Calculated properties

formula, space group, system, theory, result, expt.
NiCoIn₂Sb₂, "R3m, #160", -, PBEsol+DMFT, electronic heat capacity coefficient γ 5.838 mJ/(mol K²), -
Co₆Sc₃Si₂, "Im-3m, #229", -, r2SCAN, energy above hull 20 meV/atom; cohesive energy 5.01 eV/atom; states at Fermi level 0.57 per eV per atom; unenhanced Sommerfeld coefficient 14.7 mJ/(mol K²); density 6.01 g/cm³, -
Gd₅Sb₃, "P6₃/mcm, #193", -, r2SCAN+rVV10, energy above hull 4 meV/atom; cohesive energy 4.85 eV/atom; states at Fermi level 0.46 per eV per atom; unenhanced Sommerfeld coefficient 8.72 mJ/(mol K²); density 8.45 g/cm³; formation energy with spin-orbit coupling -1.120 eV/atom, "formation enthalpy -880 kJ/mol (powder, 300 K, calorimetry)"
In₂Pt₆BP, "I4mm, #107", -, r2SCAN, energy above hull 78 meV/atom; cohesive energy 5.29 eV/atom; states at Fermi level 0.29 per eV per atom; unenhanced Sommerfeld coefficient 6.9 mJ/(mol K²); density 13.98 g/cm³; formation energy with spin-orbit coupling -0.400 eV/atom, -
Al₃Rh, "P6₃/mmc, #194", "(0001) facet, thickness t = 7.7 Å", PBEsol+DMFT, electronic heat capacity coefficient γ 4.580 mJ/(mol K²), -
HgAg₂SiTe₄, "I-42m, #121", -, r2SCAN+rVV10, vibrational entropy (50 K) 92.0 J/(mol K); vibrational entropy (100 K) 181.6 J/(mol K); vibrational entropy (200 K) 299.2 J/(mol K); vibrational entropy (298 K) 374.4 J/(mol K); vibrational entropy (600 K) 511.2 J/(mol K); vibrational entropy (1000 K) 612.0 J/(mol K), -
Al₂Ga₃InN₆, "Pmm2, #25", -, PBEsol, lowest optical phonon at the zone centre (negative if imaginary) 94.49 cm⁻¹; mean electronic relative permittivity 5.832; mean linear thermal expansion coefficient at 300 K 3.561 10⁻⁶/K; mean Grüneisen parameter at 300 K 0.785; heat capacity at constant pressure at 300 K 208.6 J/(mol K); entropy at 298.15 K 189.7 J/(mol K), -
PtPdAl2, Fm-3m, -, PBEsol, lowest optical phonon at the zone centre (negative if imaginary) 104.5 cm⁻¹; mean linear thermal expansion coefficient at 300 K 13.27 10⁻⁶/K; mean Grüneisen parameter at 300 K 2.733; heat capacity at constant pressure at 300 K 96.48 J/(mol K); entropy at 298.15 K 139.12 J/(mol K), -